First-principles data

theta-Al2O3 (C2/m), +1% biaxial strain in the (001) plane by CAM-B3LYP -> computed band gap 9.88 eV; vs experimental value: unstrained Al2O3 (θ, C2/m): band gap 7.4 eV
BaPd2S4 (P21/m, No. 11) by HSE -> computed band gap 1.07 eV
La2InGa (Fm-3m, No. 225) by r²SCAN -> computed band gap 0.00 eV
GaB4N4Sb (Imm2, No. 44) by HSE -> computed band gap 0.00 eV
NaLi3MnN3 (R-3, No. 148) by HSE -> computed band gap 0.00 eV
BaNiO2 (Cmcm, No. 63) by HSE -> computed band gap 2.92 eV
Cs2RbCuF6 (Fm-3m, No. 225) by HSE -> computed band gap 4.33 eV
La2Y2O4TeSe (Amm2) by TM -> computed band gap 2.15 eV
La2Mn3ZnGe4 (P-4m2) by r²SCAN -> computed band gap 0.00 eV
Sc2VPO8 (I-4m2, No. 119), 3 GPa by LAK -> computed band gap 3.16 eV; vs experimental value: ScV0.5P0.5O4 (alloy, I41/amd) at ambient pressure: band gap 3.46 eV (295 K, diffuse reflectance)
RaSnF4 (P4/nmm, No. 129) by HSE -> computed band gap 4.45 eV
Mn5GeSi2 (Amm2) by r²SCAN -> computed band gap 0.00 eV
VCu3 (Pm-3m) by r²SCAN -> computed band gap 0.00 eV
KNa2P9 (P1) by HSE -> computed band gap 2.28 eV
Ag2TlAlS4 (I-4, No. 82) by M08-SO -> computed band gap 3.62 eV
MgV4S8 (F-43m, No. 216) by HSE -> computed band gap 1.65 eV
Nd2Te3 (Pnma), on the r2SCAN+rVV10 structure by HSE (remark: 4f levels left out) -> computed band gap 0.37 eV; vs experimental value: Nd2Te3 (Th3P4 type, I-43d): band gap 0.6 eV
V2O5 (C2/m, No. 12) by DD-r²SCANH -> computed band gap 2.24 eV; vs experimental value: V2O5 (phase not stated): optical gap 2.2 eV (undoped)
Zr2ZnIn3 (Cmmm, No. 65) by r²SCAN -> computed band gap 0.00 eV
Gd2W4O15 (P21/c, No. 14) by HSE -> computed band gap 5.48 eV
VW2 (I4/mmm, No. 139) by PBEsol+DMFT -> computed band gap 0.00 eV
ZnPbP2 (I-42d, No. 122) by r²SCAN (remark: doubtful: the gap is so narrow that the bands may be crossed or inverted) -> computed band gap 0.10 eV
scheelite-type KReO4 by r²SCAN -> computed band gap 4.59 eV
La2ThRe2N6 (I4/mmm, No. 139) by HSE -> computed band gap 0.00 eV